Computed values

Q: What does HSE06 hybrid DFT give for VLuLaO5 in #62?
A: The formation energy is -3.31 eV/atom.

Task: estimate the r2SCAN meta-GGA result for Fe14Y2B in #136.
Answer: formation energy -0.09 eV/atom

Task: estimate the r2SCAN0 result for HgBa2F6 in #164.
Answer: formation energy -3.36 eV/atom

Task: estimate the r2SCAN meta-GGA result for Pt4NiCa2Si3 in #115.
Answer: formation energy -0.91 eV/atom

Q: What does r2SCAN meta-GGA give for TaSc2C3 in #71?
A: The formation energy is -0.68 eV/atom.

Q: What does r2SCAN meta-GGA give for Y3CoAl3Si2 in P-62m?
A: The formation energy is -0.72 eV/atom.

Task: estimate the BLYP result for Ta3N5 in Cmcm.
Answer: formation energy -1.09 eV/atom
Experiment gives it a formation enthalpy of -849.8 kJ/mol (powder, high-temperature oxide melt drop solution calorimetry).

Task: estimate the r2SCAN meta-GGA result for Sc3PdZn2 in P-3m1.
Answer: formation energy -0.57 eV/atom

Task: estimate the r2SCAN+rVV10 result for BiY4LiS8 in #160.
Answer: formation energy -1.92 eV/atom

Q: What does r2SCAN meta-GGA give for Hf6MnPt2 in Amm2?
A: The formation energy is -0.47 eV/atom.

Q: What does BLYP give for Heusler InMnNi2?
A: The formation energy is -0.03 eV/atom.
In experiments on it, the formation enthalpy is -97.99 kJ/mol (298 K, direct reaction calorimetry).

Task: estimate the r2SCAN meta-GGA result for natroxalate (sodium ethanedioate).
Answer: formation energy -1.65 eV/atom
As measured, it has a formation enthalpy of -1.714 eV/atom (powder, 298.15 K, solution calorimetry).

Q: What does SevenNet-l3i5 (machine-learned potential) give for PtPd6Cu in Fm-3m?
A: The formation energy is -0.06 eV/atom.

Task: estimate the SevenNet-l3i5 (machine-learned potential) result for AuCoTi6 in #139 (remark: doubtful: it relaxed to a cell whose proportions differ from the given one's by over 8%).
Answer: formation energy -0.23 eV/atom

Q: What does r2SCAN+rVV10 give for Pt3CoSe8 in #166?
A: The formation energy is -0.38 eV/atom.

Q: What does rev-vdW-DF2 give for Li2NaO9 in #44 (remark: doubtful: it includes the strain energy of another functional's geometry)?
A: The formation energy is -0.76 eV/atom.

Q: What does r2SCAN meta-GGA give for CaIn2F8 in C2/m?
A: The formation energy is -3.16 eV/atom.

Task: estimate the r2SCAN meta-GGA result for Ir6CaSi4 in #187.
Answer: formation energy -0.81 eV/atom

Task: estimate the r2SCAN meta-GGA result for niobium dioxide fluoride (NbO2F) in #99.
Answer: formation energy -3.03 eV/atom

Task: estimate the HSE06 hybrid DFT result for MnLaSi in #129.
Answer: formation energy -0.60 eV/atom

Q: What does r2SCAN+rVV10 give for MgCu2SiSe2S2 in #31?
A: The formation energy is -0.73 eV/atom.

Task: estimate the PBE+D3 result for Nb5Ge3 in #140.
Answer: formation energy -0.55 eV/atom

Task: estimate the r2SCAN meta-GGA result for AmSeS in #14.
Answer: formation energy -1.66 eV/atom

Q: What does HSE06 hybrid DFT give for caesium tin bromide (CsSnBr3) in #140?
A: The formation energy is -1.35 eV/atom.